{"compound": "HfBe₅", "space_group": "P6/mmm", "method": "HSE06+SOC", "300 K intrinsic carrier concentration [cm^-3]": 2.1e+21, "600 K intrinsic carrier concentration [cm^-3]": 2.1e+21, "900 K intrinsic carrier concentration [cm^-3]": 2.3e+21}
{"compound": "VMoB₃", "space_group": "C2/m", "system": "2:2 superlattice", "method": "SOGGA", "average volume per atom [Å3/atom]": 8.7}
{"compound": "π-phase SnSe", "system": "nonmagnetic calculation", "method": "r2SCAN", "calculated energy gap [eV]": 1.42, "experimental value": "SnSe (cubic pi-SnS type, 64 atoms per cell, P213): band gap 1.28 eV (nanostructure, UV-vis-NIR absorption)"}
{"compound": "C14H15ClN2O2S", "space_group": "P-1", "method": "r²SCAN+rVV10", "C–Cl nearest-neighbor distance [Å]": 1.74}
{"compound": "Li₂BeC₃", "space_group": "Pmma", "method": "r2SCAN", "bulk elastic modulus [GPa]": 133}
{"compound": "MgAu₇Al₂", "space_group": "I4/mmm", "method": "r2SCAN", "plasma frequency ω_p [eV]": 7.28, "Fermi-surface rms average of v_F [×10⁵ m/s]": 11.5, "resistivity–mean free path product (ρλ) [×10⁻¹⁶ Ω m²]": 11.1, "minimum unscreened plasma frequency [eV]": 6.89, "maximum plasma frequency [eV]": 7.46, "figure of merit ρλ along the optimal transport axis [×10⁻¹⁶ Ω m²]": 10.5}
{"compound": "Ca5SeS4", "space_group": "C2/m", "system": "holes", "method": "r²SCAN+SOC", "maximum S²σ/τ at room temperature [×10¹⁰ W/(m K² s)]": 5.9, "maximum S²σ/τ at 600 K [×10¹⁰ W/(m K² s)]": 19, "maximum S²σ/τ at 900 K [×10¹⁰ W/(m K² s)]": 33}
{"compound": "Ba₂Sr(BO₃)₂", "space_group": "C2/m", "system": "at a temperature of 300 K", "method": "r2SCAN", "a-axis lattice thermal conductivity [W m⁻¹ K⁻¹]": 2.4, "b-direction phonon thermal conductivity k_ph [W m⁻¹ K⁻¹]": 1.7, "c-axis lattice thermal conductivity [W m⁻¹ K⁻¹]": 1.6}
{"compound": "BeMn₂O₃", "space_group": "Imm2", "system": "keeping the BeZn₂O₃ lattice", "method": "PET-OMat-S (machine-learned potential)", "lowest optical phonon frequency at Γ (imaginary shown as negative) [cm⁻¹]": 106.0}
{"compound": "C2H6ONCl", "space_group": "P21/m", "method": "r²SCAN+rVV10", "electron effective mass along the c axis [m0]": 2.2, "electron effective mass along b [m0]": 2.2, "effective electron mass along a* [m0]": 16}
{"compound": "K2Ca4Si8O21", "space_group": "P-1", "method": "r2SCAN", "average Bader charge of K [e]": 0.88, "average Bader charge of Ca [e]": 1.65, "average Bader charge of Si [e]": 3.32, "average Bader charge of O [e]": -1.67}
{"compound": "SrFeF₅", "space_group": "Immm", "method": "r²SCAN+U", "formation energy relative to the convex hull [meV/atom]": 45, "crystallographic density D_x [g/cc]": 3.45}
{"compound": "Fm-3m HfO2(110) on Fm-3m Ni(110)", "method": "r²SCAN+rVV10", "remark": "it rests on a soft mode; this method missed its lab check", "film's through-thickness static dielectric constant κ": 32.5}
{"compound": "RbGeH₃", "space_group": "P2₁/m", "method": "LDA", "bulk elastic modulus [GPa]": 16}
{"compound": "Cu₂ZnSiTe₂Se₂", "space_group": "C2", "method": "r2SCAN", "lattice vibrational free energy at 50 K [meV/atom]": 28, "lattice vibrational free energy at 100 K [meV/atom]": 23, "lattice vibrational free energy at 200 K [meV/atom]": 1, "lattice vibrational free energy at 298 K [meV/atom]": -32, "lattice vibrational free energy at 600 K [meV/atom]": -176, "lattice vibrational free energy at 1000 K [meV/atom]": -427}
{"compound": "Y₄PdPt₂", "space_group": "R-3m", "method": "r2SCAN", "E_f [eV per atom]": -1.03}
{"compound": "Rb₂PtTe₂", "space_group": "Immm", "method": "r²SCAN+rVV10 and r²SCAN", "electron Fröhlich coupling constant": 1.50, "e⁻ polaron binding energy [meV]": 18, "electron polaron effective mass [m0]": 0.63, "mean LO phonon frequency ω_LO [meV]": 11}
{"compound": "I4/mmm Sr2ZnN2(001) on Cm InGa3N4(010) [wurtzite (11-20)]", "method": "r²SCAN+rVV10 with HSE06 band edges", "band offset VBM(Sr₂ZnN₂) − VBM(InGa₃N₄) [eV]": -0.35, "band offset CBM(Sr₂ZnN₂) − CBM(InGa₃N₄) [eV]": -0.92}
{"compound": "ScCoB₄", "space_group": "Pbam", "method": "r2SCAN", "Fermi-level DOS projected onto Sc 3d orbitals (per eV per Sc atom)": 0.37, "Fermi-level DOS projected onto Co 3d orbitals (per eV per Co atom)": 0.88, "Fermi-level DOS projected onto B 2p orbitals (per eV per B atom)": 0.14}
{"compound": "BaHoCo₄O₇", "space_group": "Cmc2₁", "method": "HSE06", "remark": "4f levels left out", "calculated energy gap [eV]": 2.15}
{"compound": "Mn₃Rh₂Se₈", "space_group": "C2/m", "system": "Co_Rh, on 1 of 4 sublattice sites", "method": "PBEsol+DMFT", "remark": "not the ground state", "maximum dynamically screened moment of a d shell in the paramagnetic state [Bohr magnetons]": 4.393, "instantaneous d-shell moment (maximum over sites) [Bohr magnetons]": 4.449}
{"compound": "cubic MgAl₂O₄(110) on top of tetragonal InGaP₂(112) [zincblende (110)]", "method": "r²SCAN+rVV10 with HSE06 band edges", "band offset VBM(MgAl₂O₄) − VBM(InGaP₂) [eV]": -3.47, "band offset CBM(MgAl₂O₄) − CBM(InGaP₂) [eV]": 2.02}
{"compound": "Ag₂HgGeSe₂S₂", "space_group": "Pc", "method": "r2SCAN", "crystallographic density D_x [g/cc]": 5.97, "E_compound − E_competing phases [meV/atom]": 5, "cohesion energy [eV per atom]": 2.91}
{"compound": "C12H12AgN3O5", "space_group": "P-1", "method": "r²SCAN+rVV10", "formation energy relative to the convex hull [meV/atom]": 376, "cohesion energy [eV per atom]": 4.79, "crystallographic density D_x [g/cc]": 2.11}